Q: What does r2SCAN meta-GGA give for Mg₃HgTe₄ [P4̄3m]?
A: The lowest optical phonon at the zone centre (negative if imaginary) is 33.18 cm⁻¹, the mean linear thermal expansion coefficient at 300 K is 5.766 10⁻⁶/K, the mean Grüneisen parameter at 300 K is 0.575, the heat capacity at constant pressure at 300 K is 190.32 J/(mol K) and the entropy at 298.15 K is 333.76 J/(mol K).

Task: estimate the PET-OMAD-S (machine-learned potential) result for Zr₂O [P3̄m1].
Answer: lowest optical phonon at the zone centre (negative if imaginary) 119.3 cm⁻¹, mean linear thermal expansion coefficient at 300 K 8.304 10⁻⁶/K, thermal expansion coefficient across the c axis at 300 K 6.951 10⁻⁶/K, thermal expansion coefficient along the c axis at 300 K 11.01 10⁻⁶/K, mean Grüneisen parameter at 300 K 1.704 and heat capacity at constant pressure at 300 K 66.60 J/(mol K)

Q: What does r2SCAN meta-GGA give for PtIrSi [F4̄3m]?
A: The lowest optical phonon at the zone centre (negative if imaginary) is 189.2 cm⁻¹, the mean linear thermal expansion coefficient at 300 K is 6.321 10⁻⁶/K, the mean Grüneisen parameter at 300 K is 1.962, the heat capacity at constant pressure at 300 K is 68.61 J/(mol K) and the entropy at 298.15 K is 88.20 J/(mol K).

Task: estimate the DFT (PBEsol) result for InGa₂Al₂Sb₅ [Imm2].
Answer: lowest optical phonon at the zone centre (negative if imaginary) 39.52 cm⁻¹, mean linear thermal expansion coefficient at 300 K 4.366 10⁻⁶/K, mean Grüneisen parameter at 300 K 0.509, heat capacity at constant pressure at 300 K 235.2 J/(mol K) and entropy at 298.15 K 381.0 J/(mol K)

Q: What does DFT (PBEsol) give for alpha-TiAu?
A: The lowest optical phonon at the zone centre (negative if imaginary) is 105.2 cm⁻¹, the mean linear thermal expansion coefficient at 300 K is 9.545 10⁻⁶/K, the mean Grüneisen parameter at 300 K is 1.926, the heat capacity at constant pressure at 300 K is 48.42 J/(mol K) and the entropy at 298.15 K is 70.34 J/(mol K).

Q: What does PET-OMAD-S (machine-learned potential) give for Mg3NF3 [Pm-3m]?
A: The lowest optical phonon at the zone centre (negative if imaginary) is 188.9 cm⁻¹, the mean linear thermal expansion coefficient at 300 K is 13.11 10⁻⁶/K, the mean Grüneisen parameter at 300 K is 1.433, the heat capacity at constant pressure at 300 K is 142.66 J/(mol K) and the entropy at 298.15 K is 129.99 J/(mol K).

Task: estimate the DFT (PBEsol) result for HfSnO₄ [Pmmm].
Answer: lowest optical phonon at the zone centre (negative if imaginary) 60.81 cm⁻¹, mean linear thermal expansion coefficient at 300 K 2.672 10⁻⁶/K, mean Grüneisen parameter at 300 K 0.641, heat capacity at constant pressure at 300 K 114.54 J/(mol K) and entropy at 298.15 K 117.60 J/(mol K)

Q: What does PET-OMAD-S (machine-learned potential) give for Na2CdPb [F-43m]?
A: The lowest optical phonon at the zone centre (negative if imaginary) is 75.31 cm⁻¹, the mean linear thermal expansion coefficient at 300 K is 39.25 10⁻⁶/K, the mean Grüneisen parameter at 300 K is 1.858, the heat capacity at constant pressure at 300 K is 103.92 J/(mol K) and the entropy at 298.15 K is 191.12 J/(mol K).

Task: estimate the DFT (PBEsol) result for SrMgTl₂ [Fm3̄m].
Answer: lowest optical phonon at the zone centre (negative if imaginary) 60.69 cm⁻¹, mean linear thermal expansion coefficient at 300 K 24.29 10⁻⁶/K, mean Grüneisen parameter at 300 K 1.763, heat capacity at constant pressure at 300 K 101.68 J/(mol K) and entropy at 298.15 K 201.12 J/(mol K)

Q: What does r2SCAN meta-GGA give for stannite Cu₂HgSiTe₄ [I4̄2m]?
A: The lowest optical phonon at the zone centre (negative if imaginary) is 36.69 cm⁻¹, the mean linear thermal expansion coefficient at 300 K is 10.20 10⁻⁶/K, the mean Grüneisen parameter at 300 K is 1.150, the heat capacity at constant pressure at 300 K is 192.48 J/(mol K) and the entropy at 298.15 K is 335.52 J/(mol K).

Measurements on TaB2 (AlB2 type, P6/mmm) find a heat capacity of 48.12 J/(mol K). Measurements on TaB2 (P6/mmm) find a linear thermal expansion coefficient of 8.4 10⁻⁶/K (293 to 1923 K) and a standard entropy of 44.4 J/(mol K) (298 K).
Task: estimate the r2SCAN meta-GGA result for TaB2 [Pmmn].
Answer: lowest optical phonon at the zone centre (negative if imaginary) 142.1 cm⁻¹, mean linear thermal expansion coefficient at 300 K 4.741 10⁻⁶/K, mean Grüneisen parameter at 300 K 1.288, heat capacity at constant pressure at 300 K 53.40 J/(mol K) and entropy at 298.15 K 49.17 J/(mol K)

Task: estimate the r2SCAN meta-GGA result for InBiS2 [R3m].
Answer: lowest optical phonon at the zone centre (negative if imaginary) 45.59 cm⁻¹, mean linear thermal expansion coefficient at 300 K 6.744 10⁻⁶/K, mean Grüneisen parameter at 300 K 0.300, heat capacity at constant pressure at 300 K 96.44 J/(mol K) and entropy at 298.15 K 176.08 J/(mol K)

Task: estimate the PET-OMAD-S (machine-learned potential) result for Ba2TiPtO6 [Fm-3m].
Answer: lowest optical phonon at the zone centre (negative if imaginary) 127.8 cm⁻¹, mean linear thermal expansion coefficient at 300 K 10.56 10⁻⁶/K, mean Grüneisen parameter at 300 K 2.073, heat capacity at constant pressure at 300 K 207.8 J/(mol K) and entropy at 298.15 K 223.1 J/(mol K)

Q: What does PET-OMAD-S (machine-learned potential) give for InGaS₂ [Pmn2₁]?
A: The lowest optical phonon at the zone centre (negative if imaginary) is 47.21 cm⁻¹, the mean linear thermal expansion coefficient at 300 K is 5.366 10⁻⁶/K, the mean Grüneisen parameter at 300 K is 0.186, the heat capacity at constant pressure at 300 K is 91.92 J/(mol K) and the entropy at 298.15 K is 131.24 J/(mol K).

Task: estimate the r2SCAN meta-GGA result for WMoRu2 [Pmmm].
Answer: lowest optical phonon at the zone centre (negative if imaginary) 93.48 cm⁻¹, mean linear thermal expansion coefficient at 300 K 7.612 10⁻⁶/K, mean Grüneisen parameter at 300 K 2.572, heat capacity at constant pressure at 300 K 99.68 J/(mol K) and entropy at 298.15 K 142.92 J/(mol K)

Task: estimate the PET-OMAD-S (machine-learned potential) result for copper germanide (Cu3Ge) [Pm3̄m].
Answer: lowest optical phonon at the zone centre (negative if imaginary) 122.7 cm⁻¹, mean linear thermal expansion coefficient at 300 K 23.69 10⁻⁶/K, mean Grüneisen parameter at 300 K 2.678, heat capacity at constant pressure at 300 K 101.24 J/(mol K) and entropy at 298.15 K 146.84 J/(mol K)

Q: What does PET-OMAD-S (machine-learned potential) give for CSi₅ [P3m1]?
A: The lowest optical phonon at the zone centre (negative if imaginary) is 94.13 cm⁻¹, the mean linear thermal expansion coefficient at 300 K is 3.029 10⁻⁶/K, the mean Grüneisen parameter at 300 K is 0.487, the heat capacity at constant pressure at 300 K is 113.52 J/(mol K) and the entropy at 298.15 K is 105.42 J/(mol K).

Measurements on BiVO4 (monoclinic, C2/c) find a linear thermal expansion coefficient of 4.664 10⁻⁶/K (ceramic, 298 to 508 K, dilatometry).
Task: estimate the PET-OMAD-S (machine-learned potential) result for tetragonal scheelite BiVO4 [I41/a].
Answer: lowest optical phonon at the zone centre (negative if imaginary) 72.95 cm⁻¹, mean linear thermal expansion coefficient at 300 K 11.84 10⁻⁶/K, mean Grüneisen parameter at 300 K 1.793, heat capacity at constant pressure at 300 K 119.22 J/(mol K) and entropy at 298.15 K 138.42 J/(mol K)

Q: What does PET-OMAD-S (machine-learned potential) give for Ca3SSe2 [Immm]?
A: The lowest optical phonon at the zone centre (negative if imaginary) is 105.1 cm⁻¹, the mean linear thermal expansion coefficient at 300 K is 14.88 10⁻⁶/K, the mean Grüneisen parameter at 300 K is 1.459, the heat capacity at constant pressure at 300 K is 144.30 J/(mol K) and the entropy at 298.15 K is 199.38 J/(mol K).

Task: estimate the PET-OMAD-S (machine-learned potential) result for Hf₂O [P3̄m1].
Answer: lowest optical phonon at the zone centre (negative if imaginary) 86.81 cm⁻¹, mean linear thermal expansion coefficient at 300 K 8.898 10⁻⁶/K, thermal expansion coefficient across the c axis at 300 K 3.328 10⁻⁶/K, thermal expansion coefficient along the c axis at 300 K 20.04 10⁻⁶/K, mean Grüneisen parameter at 300 K 1.758 and heat capacity at constant pressure at 300 K 69.06 J/(mol K)

Q: What does PET-OMAD-S (machine-learned potential) give for TaRh [P4/nmm]?
A: The lowest optical phonon at the zone centre (negative if imaginary) is 114.7 cm⁻¹, the mean linear thermal expansion coefficient at 300 K is 6.276 10⁻⁶/K, the mean Grüneisen parameter at 300 K is 1.616, the heat capacity at constant pressure at 300 K is 48.36 J/(mol K) and the entropy at 298.15 K is 74.34 J/(mol K).

Q: What does DFT (PBEsol) give for cubic Sr2Si [Fm-3m]?
A: The lowest optical phonon at the zone centre (negative if imaginary) is 119.9 cm⁻¹, the mean linear thermal expansion coefficient at 300 K is 14.32 10⁻⁶/K, the mean Grüneisen parameter at 300 K is 1.195, the heat capacity at constant pressure at 300 K is 73.35 J/(mol K) and the entropy at 298.15 K is 121.77 J/(mol K).

Task: estimate the r2SCAN meta-GGA result for Ge₂Sn₃ [Imma].
Answer: lowest optical phonon at the zone centre (negative if imaginary) 35.35 cm⁻¹, mean linear thermal expansion coefficient at 300 K 5.482 10⁻⁶/K, mean Grüneisen parameter at 300 K 0.639, heat capacity at constant pressure at 300 K 119.55 J/(mol K) and entropy at 298.15 K 197.75 J/(mol K)

Q: What does DFT (PBEsol) give for stannite copper zinc germanium selenide (Cu2ZnGeSe4)?
A: The lowest optical phonon at the zone centre (negative if imaginary) is 60.90 cm⁻¹, the mean linear thermal expansion coefficient at 300 K is 7.893 10⁻⁶/K, the mean Grüneisen parameter at 300 K is 0.898, the heat capacity at constant pressure at 300 K is 190.40 J/(mol K) and the entropy at 298.15 K is 293.84 J/(mol K).